Y₂Si₂O₇ (C2/c) by HSE06 hybrid DFT → calculated VBM–CBM gap 6.1 eV
Ag₂Al₂TeS₃ (C2) by DFT-LDA → calculated VBM–CBM gap 1.4 eV
Cs2TiW3O12 (R-3m) by r2SCAN meta-GGA → calculated VBM–CBM gap 2.9 eV; vs experimental value: CsTi0.5W1.5O6 (alloy, Fd-3m): band gap 3.5 eV (diffuse reflectance)
BaCaMgBi₂ (Cmc2₁) by GW (G₀W₀@r2SCAN) → calculated VBM–CBM gap 0.9 eV
As₂Te₁.₁₁₁Se₁.₈₈₉ (C2/m), substitutionally disordered alloy by HSE06 hybrid DFT → calculated VBM–CBM gap 0.9 eV
YMo₂N₅ (Pmmn) by r2SCAN meta-GGA → calculated VBM–CBM gap 0.0 eV
Ta₂WMo₂S₁₀ (Cm), isolated sheet, 1 layer by HSE06+D3(BJ) → calculated VBM–CBM gap 0.0 eV
NaZn2AlO4 (Pmn21) by HSE06 hybrid DFT → calculated VBM–CBM gap 4.1 eV
Tl₂YbP₄O₁₂ (I4̄) by HSE06 hybrid DFT → calculated VBM–CBM gap 1.6 eV
CaZnZr₂N₄ (Cmcm) by HSE06 hybrid DFT → calculated VBM–CBM gap 1.4 eV
Ba₂Sn₀.₃₈₉Zr₀.₆₁₁O₄ (I4/mmm), substitutionally disordered alloy by HSE06 hybrid DFT → calculated VBM–CBM gap 5.0 eV
LiGaTe₂ (I4/mcm) by HSE06 hybrid DFT → calculated VBM–CBM gap 0.6 eV; vs experimental value: LiGaTe2 (chalcopyrite, I-42d): band gap 2.31 eV